DFT results

Q: What does r²SCAN give for hexagonal Sc3OsAl3Si2 (space group #189)?
A: The electrons per atom (filled shells, Si 3p) is 3.2 and the band centre from the Fermi level (filled shells, Si 3p) is -3.08 eV.

Q: What does r²SCAN give for hexagonal Zr2V3Si (space group #194)?
A: The nearest neighbours (V–V) is 2.50 Å, the nearest neighbours (V–Si) is 2.65 Å and the nearest neighbours (Zr–V) is 2.99 Å.

Q: What does HSE06 give for tetragonal GaRhTeO6 (space group #102)?
A: The calculated band gap is 2.51 eV.

Q: What does r²SCAN give for monoclinic Pt3Bi4 (space group #12)?
A: The states at the Fermi level is 0.46 per eV per atom.

Task: estimate the r²SCAN+rVV10 result for rhombohedral Y8Sn3GeTe4 (space group #166).
Answer: colour CIELAB (L*) 67, colour CIELAB (a*) 2, colour CIELAB (b*) 2 and colour CIELAB (C*) 3

Q: What does r²SCAN+U give for rhombohedral Na2LiNpI6 (space group #146)?
A: The energy above hull is 24 meV/atom and the density is 4.53 g/cm³.

Task: estimate the HSE06 result for amorphous Ge16Te84 (remark: a learned potential made the glass).
Answer: calculated gap without tail states 1.182 eV

Q: What does PBEsol give for tetragonal Ag4Sn (space group #87)?
A: The volume is 17.8 Å³ per atom.

Q: What does r²SCAN give for hexagonal Ba3GaN3 (space group #176)?
A: The field gradient Vzz (Ba) is 20.2 ×10²¹ V/m², the field gradient's asymmetry (Ba) is 0.15, the quadrupole coupling size (Ba) is 115 MHz, the highest NQR line (Ba) is 57.8 MHz, the field gradient Vzz (Ga) is 18.9 ×10²¹ V/m² and the field gradient's asymmetry (Ga) is 0.00.

Task: estimate the r²SCAN result for cubic AgIn2 (space group #225).
Answer: volume 24.2 Å³ per atom
Measurements on AgIn2 (I4/mcm) find a volume of 22.17 Å³/atom (diffraction).

Task: estimate the r²SCAN+U result for Mg2VWO6 (space group P21/c).
Answer: nearest neighbours (W–O) 1.90 Å, nearest neighbours (V–O) 1.96 Å and nearest neighbours (Mg–O) 2.03 Å

Q: What does r²SCAN give for orthorhombic MnPd8Sn2 (space group #71)?
A: The net moment is 0.00 μB per atom.